DFT results

compound	space group	case	lab value	method	remark	mean linear expansion coefficient α at room temperature [ppm/°C]	Grüneisen coefficient at a temperature of 300 K	C_p at room temperature [J/(mol K)]	S(298.15 K) [J/(mol K)]
Pd3MgIn2	P-3m1	-	-	PET-OMAD-S (machine-learned potential)	-	16.61	2.481	149.10	238.02
Nb3Rh	Pm-3n	-	-	r²SCAN	-	5.628	1.542	97.28	132.40
Ge2 Hf1 O8 Zr1	I-4, no. 82	-	-	PET-OMAD-S (machine-learned potential)	-	4.906	1.109	219.1	199.9
zinc-blende magnesium selenide (MgSe)	-	-	MgSe (rock salt, Fm-3m): heat capacity = 47.98 J/(mol K) (298 K), standard entropy = 62.76 J/(mol K) (298 K)	DFT-LDA	-	4.218	0.434	45.84	65.28
rock-salt TiN	Fm-3m	-	linear thermal expansion coefficient = 9.5 10⁻⁶/K (298 K, CVD coating material), heat capacity = 37.07 J/(mol K) (rock-salt, 298 K), standard entropy = 7.24 cal/(mol K) (NaCl type, 298 K)	GGA-PBEsol	-	6.754	1.845	37.42	29.98
Te	C2	-	Te (P3121): linear thermal expansion coefficient = 17.2 10⁻⁶/K (mean, mostly over 0-100 C), Grüneisen parameter = 0.92 (298 K); Te (hexagonal (trigonal symmetry), P3121): heat capacity = 6.14 cal/(mol K) (298 K); Te (trigonal, P3121): standard entropy = 49.7 J/(mol K) (298 K)	GGA-PBEsol	-	14.37	1.128	24.89	48.76
Ge1 Mo6 Sn1	Pm-3, no. 200	-	-	GGA-PBEsol	-	6.481	1.886	190.56	237.12
geikielite (MgTiO3)	R-3	-	linear thermal expansion coefficient = 9.2 10⁻⁶/K (313 to 673 K, commercial dielectric ceramic grade), heat capacity = 91.19 J/(mol K) (298 K), standard entropy = 74.6 J/(mol K) (geikelite, 298.15 K)	r²SCAN	-	7.555	1.393	91.45	72.05
Ge1 Ru1	Pm-3m, no. 221	-	-	PET-OMAD-S (machine-learned potential)	-	11.05	2.496	48.18	63.68
zinc-blende gallium nitride (GaN)	F-43m, no. 216	-	GaN (P63mc): heat capacity = 35.4 J/(mol K) (single crystal, 298 K, DSC), standard entropy = 36.4 J/(mol K) (at 298 K, by low-temperature heat-capacity calorimetry); GaN (hexagonal, P63mc): linear thermal expansion coefficient = 5.59 10⁻⁶/K	PET-OMAD-S (machine-learned potential)	-	4.121	0.851	35.92	33.50
NaCl-type barium oxide (BaO)	-	-	linear thermal expansion coefficient = 12.8 10⁻⁶/K, Grüneisen parameter = 1.56, heat capacity = 47.8 J/(mol K) (298 K), standard entropy = 72 J/(mol K) (298.15 K)	DFT-LDA	-	12.48	1.691	47.70	70.60
A15 V3Pd	-	-	-	PET-OMAD-S (machine-learned potential)	-	7.722	1.677	93.48	113.28
PdPt3Al8	Pm-3m	-	-	GGA-PBEsol	-	8.413	1.523	278.8	349.7
parascandolaite (potassium magnesium fluoride) (KMgF3)	-	-	Grüneisen parameter = 1.6	PET-OMAD-S (machine-learned potential)	-	18.64	1.431	110.80	125.25
CsCl-type nickel monoaluminide (NiAl)	-	-	linear thermal expansion coefficient = 15.1 10⁻⁶/K (B2 (CsCl type)), heat capacity = 45.9 J/(mol K) (300 K), standard entropy = 12.93 cal/(mol K) (CsCl type, 298 K)	PET-OMAD-S (machine-learned potential)	-	14.29	2.108	45.96	52.84
wurtzite AlN	P63mc	-	linear thermal expansion coefficient = 4.3 10⁻⁶/K (wurtzite, ceramic, 293 to 473 K, hot-pressed), heat capacity = 30.4 J/(mol K) (ceramic, 298 K, hot-pressed), standard entropy = 20 J/(mol K) (wurtzite, 298 K)	r²SCAN	-	2.804	0.751	29.76	19.572
rock-salt tin telluride (SnTe)	-	-	linear thermal expansion coefficient = 20.8 10⁻⁶/K (300 K), heat capacity = 51.5 J/(mol K) (298.15 K), standard entropy = 100 J/(mol K) (298.15 K)	PET-OMAD-S (machine-learned potential)	-	16.92	1.671	50.46	100.42
As3 Ge2 Mg2 P1	C2, no. 5	-	-	PET-OMAD-S (machine-learned potential)	-	4.371	0.474	182.64	252.88
Al2 F1 H5	C2, no. 5	-	-	r²SCAN	-	12.09	0.595	88.08	70.008
CuAu3In8	Pm-3m	-	-	PET-OMAD-S (machine-learned potential)	-	20.15	2.273	305.0	552.1
fluorite-type CoSi2	Fm-3m	-	linear thermal expansion coefficient = 10.14 10⁻⁶/K, heat capacity = 65.47 J/(mol K) (298.15 K), standard entropy = 15.3 cal/(mol K) (CaF2 type, 298 K)	r²SCAN	-	7.840	1.675	64.26	59.49
AlHF2	C2/c	-	-	r²SCAN	-	18.87	0.828	62.28	55.00
Bi1 N1 Sr3	Pm-3m, no. 221	-	-	GGA-PBEsol	-	13.56	1.376	120.20	201.85
thortveitite (scandium disilicate) (Sc2Si2O7)	-	-	linear thermal expansion coefficient = 5.37 10⁻⁶/K (ceramic, 298 to 1723 K)	PET-OMAD-S (machine-learned potential)	-	1.730	0.342	186.2	167.3
RuRh	P4/mmm	-	-	PET-OMAD-S (machine-learned potential)	-	8.095	2.498	47.76	59.98
anatase titanium dioxide (TiO2)	I4_1/amd, no. 141	-	linear thermal expansion coefficient = 10.2 10⁻⁶/K (anatase, polycrystal), heat capacity = 55.3 J/(mol K) (anatase, 298.15 K), standard entropy = 50 J/(mol K) (anatase, 298.15 K); TiO2 (rutile, P42/mnm): Grüneisen parameter = 1.28	PET-OMAD-S (machine-learned potential)	-	6.037	1.190	56.61	52.35
tantalum arsenide (TaAs)	I4_1md, no. 109	-	-	GGA-PBEsol	-	5.933	1.503	46.70	60.66
antifluorite sodium sulfide (Na2S)	-	-	heat capacity = 79.45 J/(mol K) (298 K), standard entropy = 96.2 J/(mol K) (298.15 K)	PET-OMAD-S (machine-learned potential)	-	32.09	1.606	73.98	97.56
Hf1 O8 Si2 Ti1	I-4m2, no. 119	-	-	GGA-PBEsol	-	3.402	0.858	202.0	175.8
L12 Pd3Sn	Pm-3m	-	linear thermal expansion coefficient = 12.8 10⁻⁶/K (293 K)	PET-OMAD-S (machine-learned potential)	-	12.91	2.478	99.00	152.36
Ni1 Pt3 Si8	Pm-3m, no. 221	-	-	GGA-PBEsol	-	9.246	1.771	271.3	315.4
iron (Fe)	Fm-3m, no. 225	under an applied pressure of 2.5 GPa	Fe (Im-3m) at ambient pressure: heat capacity = 25 J/(mol K); Fe (bcc, Im-3m) at ambient pressure: linear thermal expansion coefficient = 12 10⁻⁶/K (298 K), Grüneisen parameter = 1.6 (298 K, from expansion, compressibility and heat capacity); Fe (α, Im-3m) at ambient pressure: standard entropy = 27.28 J/(mol K) (298 K)	DFT-LDA	doubtful	8.161	2.120	23.99	25.36